Simulation summary

With r2SCAN meta-GGA, we obtain for monoclinic Ba₂PuO₁₀As₂ [No. 12] an electron density of states mass of 11 m_e, an effective density of conduction states at 300 K of 9.1e+20 per cm³, a distance to the next conduction band of its spin of 0.03 eV, a distance to the conduction bottom of the other spin of 0.31 eV, a hole mass of 7.0 m_e and a hole density of states mass of 5.5 m_e.

With r²SCAN + spin-orbit coupling, we obtain for holes in Sr2ZnHfS5 [Cmc21] a Seebeck coefficient at 600 K (doping 1e+18 per cm³) of 640 μV/K, a Seebeck coefficient at 600 K (doping 1e+19 per cm³) of 443 μV/K, a Seebeck coefficient at 600 K (doping 1e+20 per cm³) of 252 μV/K and a Seebeck coefficient at 600 K (doping 1e+21 per cm³) of 92 μV/K.

Calculations on Al2GaB6 [R-3m] with HSE06 hybrid DFT yield a lowest optical phonon at the zone centre (negative if imaginary) of 161.6 cm⁻¹.

Calculations on tetragonal WSi2 [I4/mmm] with DFT-LDA yield an elastic constant C33 of 577 GPa, an elastic constant C44 of 215 GPa and an elastic constant C66 of 217 GPa. Experimentally, it has a C33 of 552.3 GPa, a C44 of 211.6 GPa and a C66 of 217.5 GPa.

With HSE06+D3, we obtain for triclinic aluminum sulfide (AlS₂) [No. 2] (with the lattice vectors of GaS₂) a bulk modulus of 18 GPa.

Calculations on orthorhombic indium tin iodide (InSnI₃) [No. 62] with r²SCAN+rVV10 yield a bulk modulus of 19 GPa.

With r²SCAN and r²SCAN+rVV10, we obtain for orthorhombic MoO₂F₂ [No. 26] (remark: has imaginary modes) a highest polar longitudinal frequency of 1030 cm-1.

Calculations on a (001)-oriented surface of tetragonal lead zirconium oxide (PbZr₃O₈) [No. 121] (terminated by 2 O, with 2 Zr beneath, from the bulk band edges) with r2SCAN meta-GGA yield a surface ionization energy of 8.05 eV.

With r²SCAN with HSE06 band edges, we obtain for a F-on-O substitution (FO) in triclinic InSeO₄H [No. 2] (Wyckoff site 2i, x = 0.35, y = 0.88, z = 0.31) (remark: further charges may be stable) a unpaired electrons (charge +1) of 0.00, a unpaired electrons (charge 0) of 1 and a unpaired electrons (charge -1) of 0.00.

With EV93, we obtain for monoclinic AgSeO₃ [No. 11] (remark: doubtful) a mean electronic relative permittivity of 6.779 and a long-wavelength refractive index (mean over directions) of 2.604.

Calculations on monoclinic magnesium manganese fluoride (MgMnF₄) [No. 14] with r²SCAN+U yield a mean spins with what they induce (Mn) of 5 μB.

Calculations on hexagonal lithium antimonide (Li₂Sb) [No. 190] with r2SCAN meta-GGA yield a plasma frequency of 2.80 eV, a rms Fermi velocity of 6.22 ×10⁵ m/s, a resistivity times mean free path of 58.4 ×10⁻¹⁶ Ω m², a lowest plasma frequency of 0.55 eV, a highest plasma frequency of 4.78 eV and a resistivity times mean free path along best axis of 22.1 ×10⁻¹⁶ Ω m².

With r2SCAN meta-GGA, we obtain for triclinic Sc-Zr-Ti compound ScZr₄Ti [No. 2] a mean Bader charge (Sc) of 1.11 e, a mean Bader charge (Zr) of -0.29 e and a mean Bader charge (Ti) of 0.05 e.

Calculations on 1T-HfS2 [P-3m1] (+1.5% shear strain between [1-100] and [11-20]) with HSE06+D3(BJ) yield a calculated band gap of 1.82 eV. Experiment gives HfS2 (P-3m1) a band gap of 1.96 eV (n-type).

Calculations on orthorhombic MnSbO₄B [No. 62] with r²SCAN+U yield an energy of formation of -2.06 eV per atom.

With r2SCAN meta-GGA, we obtain for monoclinic lithium manganese uranium selenide (Li₂MnUSe₄) [No. 10] a mean Bader charge (Li) of 0.91 e, a mean Bader charge (Mn) of 1.20 e, a mean Bader charge (U) of 1.96 e and a mean Bader charge (Se) of -1.24 e.